Q: What does DFT-r2SCAN give for tetragonal SrRhSi3 in I4mm?
A: The L* value is 78, the a* is 7, the b* value is 9 and the colour coordinate C* (CIELAB) is 12.

Q: What does DFT-r2SCAN give for GaAl8 in I4/mmm?
A: The resistivity–mean free path product along the worst axis is 6.43 ×10⁻¹⁶ Ω m².

Q: What does DFT-r2SCAN give for the (101) facet of tetragonal Fe4Co in I4/mmm?
A: The surface energy γ is 2.8 J m-2.

Task: estimate the DFT-HSE06 result for triclinic C9Fe3O9Te2 in P-1 (under an applied pressure of 0.5 GPa) (remark: doubtful).
Answer: reciprocal of the direction-averaged inverse hole effective mass 3.208 m_0

Q: What does DFT-r2SCAN give for cubic Nb3CrGaN in P213?
A: The formation enthalpy is -0.6 eV per atom.

Q: What does DFT (LDA) give for CsK2I3 in P-3m1 (remark: doubtful: it includes the strain energy of another functional's geometry)?
A: The formation enthalpy is -1.7 eV per atom.

Q: What does DFT-r2SCAN give for orthorhombic La2SnO2S3 in Pnma?
A: The energy above hull (E_hull) is 0.0 meV per atom, the crystal binding energy relative to isolated atoms is 5.58 eV per atom, the theoretical density is 5.24 g/cc and the E_form (SOC) is -2.371 eV per atom.
Experiment gives La2SnO2S3 (orthorhombic) a density of 5.37 g/cm³ (single crystal, calculated from lattice parameters).

Q: What does DFT-r2SCAN give for AgAu4Zn2 in I4/mmm?
A: The reflectance (λ = 450 nm) is 61 %, the reflectance (λ = 550 nm) is 71 %, the reflectance (λ = 633 nm) is 81 % and the reflectance (λ = 650 nm) is 81 %.

Q: What does r2SCAN+rVV10 give for monoclinic CuMnGaS3 in Cm?
A: The effective mass of electrons is 0.38 m_0.

Q: What does DFT-r2SCAN give for hexagonal UCo4B in P6/mmm?
A: The orbital-resolved DOS at EF for U 6d (eV⁻¹ per U atom) is 0.47, the orbital-resolved DOS at EF for U 5f (eV⁻¹ per U atom) is 1.12, the orbital-resolved DOS at EF for Co 3d (eV⁻¹ per Co atom) is 0.98 and the orbital-resolved DOS at EF for B 2p (eV⁻¹ per B atom) is 0.18.

Task: estimate the PBEsol+D3(BJ) result for monoclinic IO2F in Cc ((010) in-plane biaxial strain of +2%) (remark: doubtful: this method may have relaxed the cell to another structure than the given one; without LO-TO splitting).
Answer: ω_max(Γ) 777 cm^-1

Task: estimate the SevenNet-0+D3(BJ) (machine-learned potential) result for tetragonal C6H8FNS2 in P41.
Answer: elastic stiffness coefficient c44 7.48 GPa and Poisson's ratio from the Hill-averaged bulk and shear moduli 0.390

Task: estimate the r2SCAN + spin-orbit coupling result for conduction electrons in CuAu-I ordered InGaAs2 (remark: The undoped crystal's own electrons and holes change the coefficient by 10 μV/K or more up to 10¹⁸ per cm³ at 900 K, and the second set's often at heavier doping and lower temperature too. Those values hang on the gap, and on giving electrons and holes the same relaxation time. r2SCAN usually makes a gap too narrow. HSE06 gives these bands a gap of 0.59 eV).
Answer: Seebeck coefficient S at T = 300 K and doping concentration 1e+18 cm⁻³ -96 uV/K and Seebeck coefficient S at T = 300 K and doping concentration 1e+19 cm⁻³ -34 uV/K

Task: estimate the DFT-r2SCAN result for orthorhombic Nb2PdSn in Immm.
Answer: bulk modulus B0 174 GPa

Q: What does derived from HSE06, and from the study of self-trapping (r2SCAN, with the carrier's self-interaction removed), with any spin-orbit correction give for monoclinic BiAl(BO3)2 in C2?
A: The calculated Eg (incl. any SOC shift) − STH level depth is 2.80 eV.

Q: What does r2SCAN+rVV10 give for orthorhombic Mg3Te2I2 in Pmn21?
A: The magnetic moment is 0.0 Bohr magnetons per atom.

Task: estimate the r2SCAN+U result for Ca3LaFe4O12 in Pm.
Answer: Fermi-level density of states 0.032 per eV per atom

Q: What does HSE06+D3 give for C5BCl2MnO5 in Fdd2?
A: The average volume per atom is 18 Å3/atom.
In experiments on it, the volume is 17.30 Å³/atom (173 K, diffraction).

Task: estimate the r2SCAN+U result for trigonal CsFe(SO4)2 in P-3.
Answer: highest lattice vibrational frequency 1266 cm^-1, average phonon frequency 476 cm^-1, Debye temperature ΘD based on the mean phonon frequency ⟨ω⟩ 913 K, largest frequency gap in the phonon band structure 359 cm^-1, phonon zero-point energy EZP 88.5 meV per atom and specific heat cv at 298 K 0.521 J/(g K)

Q: What does DFT-r2SCAN give for triclinic Y4Hf3O12 in P-1?
A: The elastic constant C11 is 301 GPa, the elastic constant C12 is 137 GPa, the elastic constant C13 is 126 GPa, the elastic constant C22 is 251 GPa, the elastic constant C23 is 123 GPa and the elastic constant C33 is 261 GPa.

Q: What does DFT-r2SCAN give for tetragonal YZr2Ru3 in P4/mmm?
A: The bulk modulus B0 is 164 GPa.

Task: estimate the HSE06 + spin-orbit coupling result for conduction electrons in tetragonal CaCuSF in P4/nmm.
Answer: peak τ-scaled power factor σS²/τ at 300 K 2.5 ×10¹⁰ W/(m K² s), peak τ-scaled power factor σS²/τ at 600 K 6.7 ×10¹⁰ W/(m K² s) and peak τ-scaled power factor σS²/τ at 900 K 12 ×10¹⁰ W/(m K² s)

Q: What does DFT-HSE06 give for cubic Pb4B6O13 in I-43m?
A: The average volume per atom is 12 Å3/atom.

Q: What does DFT-HSE06 give for a H–O defect pair (H(i)–O(i)) in β-Si3N4 in P63/m (remark: the host may rearrange around H_i–O_i(-1); the host may rearrange around O_i(-2))?
A: The binding energy Eb for Fermi energy at mid-gap (isolated defects minus complex) is 2.92 eV.

Task: estimate the DFT-HSE06 result for tetragonal ZrOTe in P4/nmm.
Answer: calculated bandgap energy 1.4 eV

Task: estimate the DFT-r2SCAN result for MnRh2Se4 in Fd-3m.
Answer: highest lattice vibrational frequency 259 cm^-1, highest LO phonon frequency at Γ 256 cm^-1, average phonon frequency 177 cm^-1, Debye temperature ΘD based on the mean phonon frequency ⟨ω⟩ 340 K, largest frequency gap in the phonon band structure 0 cm^-1 and phonon zero-point energy EZP 33.0 meV per atom

Task: estimate the DFT-r2SCAN result for orthorhombic SrNiCuAl5 in Imm2.
Answer: absorption cross section per particle volume (C_abs/V) for a small sphere immersed in water, 400 to 700 nm 11 μm²/μm³ and absorption cross section per particle volume (C_abs/V) for a small sphere immersed in water, 700 to 1350 nm 6.0 μm²/μm³

Task: estimate the r2SCAN + spin-orbit coupling result for electrons in Y2ScN3 in P-3m1 (remark: The undoped crystal's own electrons and holes change the coefficient by 10 μV/K or more up to 10¹⁸ per cm³ at 600 K and up to 10¹⁹ at 900 K, and the second set's often at heavier doping and lower temperature too. Those values hang on the gap, and on giving electrons and holes the same relaxation time. r2SCAN usually makes a gap too narrow. HSE06 gives these bands a gap of 0.98 eV).
Answer: Seebeck coefficient S at T = 600 K and doping concentration 1e+18 cm⁻³ -398 uV/K, Seebeck coefficient S at T = 600 K and doping concentration 1e+19 cm⁻³ -334 uV/K, Seebeck coefficient S at T = 600 K and doping concentration 1e+20 cm⁻³ -156 uV/K and Seebeck coefficient S at T = 600 K and doping concentration 1e+21 cm⁻³ -46 uV/K

Q: What does DFT-r2SCAN give for the (010) facet of monoclinic Fe13Co2 in C2/m?
A: The work function φ is 4.9 eV.

Task: estimate the DFT-r2SCAN result for the (10-17) surface of Zr2CO in R-3m.
Answer: work function φ 3.0 eV

Task: estimate the DFT-r2SCAN result for the (201) surface of GdMnNi2Cu2 in Cmmm.
Answer: surface energy γ 1.7 J m-2

Task: estimate the G₀W₀@r2SCAN, plus r2SCAN's shift by spin-orbit coupling result for spinel CdIn2O4 in Fd-3m (geometry optimized with r2SCAN).
Answer: calculated bandgap energy 2.7 eV